Simulation summary

In$_2$Se$_5$ (Cc, monoclinic), electrons in the conduction band / r2SCAN+SOC / (PF/τ)_max (300 K) 4.6 ×10¹⁰ W/(m K² s) / (PF/τ)_max (600 K) 12 ×10¹⁰ W/(m K² s) / (PF/τ)_max (900 K) 20 ×10¹⁰ W/(m K² s)
Ca$_3$Ni$_4$As$_4$ (Immm, orthorhombic) / r2SCAN meta-GGA / average Bader charge of Ca 1.41 e / average Bader charge of Ni -0.20 e / average Bader charge of As -0.85 e
amorphous Y2O3, interstitial Na, mean over sites, Fermi level at the valence band's top, against bcc Na / r2SCAN meta-GGA (remark: the same calculation in HSE06 failed its lab check; a learned potential made the glass) / defect formation energy (q = +1) -2.44 eV / defect formation energy (q = 0) 1.40 eV
Eu$_2$CoRu$_3$Si$_4$ (C222, orthorhombic) / r2SCAN meta-GGA / net spin moment 1.4 Bohr magnetons per atom
antifluorite K2PtCl6 (Fm-3m), native platinum interstitial (Pt_i), Δμ from equilibrium with the host's decomposition products / r2SCAN+rVV10 with HSE06 band edges (remark: further charges may be stable) / formation energy (E$_F$ = E$_g$/2) 1.70 eV
orthorhombic palladium tetrafluoride (010) on a β-Lu$_2$Si$_2$O$_7$ (110) substrate / r2SCAN+rVV10 with HSE06 band edges / ΔE$_v$ (film relative to the substrate) -1.21 eV / ΔE$_c$ (film relative to the substrate) -4.98 eV
ZrWRh6 (P4/mmm) / r2SCAN meta-GGA / σ$_{abs}$/V for a small spherical nanoparticle in water at λ = 400–700 nm 7.4 μm²/μm³ / σ$_{abs}$/V for a small spherical nanoparticle in water at λ = 700–1350 nm 2.7 μm²/μm³
MnGa$_2$Se$_4$ (I$\bar{4}$, tetragonal) / HSE06 hybrid DFT / mean atomic volume 26 Å³/atom; vs measured: volume = 24.76 Å³/atom (diffraction)
PaHTeS (R3m, rhombohedral) / HSE06 hybrid DFT / calculated minimum vertical gap between the valence and conduction bands 2.05 eV / calculated band-gap energy (incl. SOC) 1.33 eV / calculated direct band gap with SOC 1.68 eV
ordered CdS$_{0.4}$Te$_{0.6}$ (Imm2, orthorhombic) / r2SCAN meta-GGA / calculated smallest direct gap 0.795 eV
CuMn$_2$(PO$_4$)$_2$ (P$\bar{1}$, triclinic), 300 K / r2SCAN+U / median mean free path of heat-carrying phonons 40 nm / median speed of heat-carrying phonons 2.8 km/s / median heat-carrier lifetime 11 ps
Cd5Se3Te2 (Imm2), on the lattice of Hg5Se3Te2 / HSE06 hybrid DFT / calculated bandgap 1.3 eV; vs measured: CdSe0.6Te0.4 (hexagonal, P63mc): band gap = 1.55 eV (film, optical absorption)
tetragonal BaCu$_2$O$_2$ (001) with a hexagonal molybdenum mononitride (10$\bar{1}$0) overlayer / r2SCAN+rVV10 / shortest nearest-neighbour distance across the interface 2.71 Å
zinc-blende AlN, V$_\text{N}$, in the growth limit that most favours this defect / r2SCAN with HSE06 band edges / formation energy (E$_F$ = E$_g$/2) 1.15 eV
Cu$_3$AgTiTe$_4$ (I222, orthorhombic), -2.4% (001) biaxial strain / r2SCAN meta-GGA / effective mass of electrons 0.80 m_e
NH$_3$BH$_3$ (Cmc2$_1$, orthorhombic) / r2SCAN+rVV10 / conduction-band effective mass along b 0.67 m_e / electron mass parallel to the a-axis 0.69 m_e / m$_e$* along c 1.0 m_e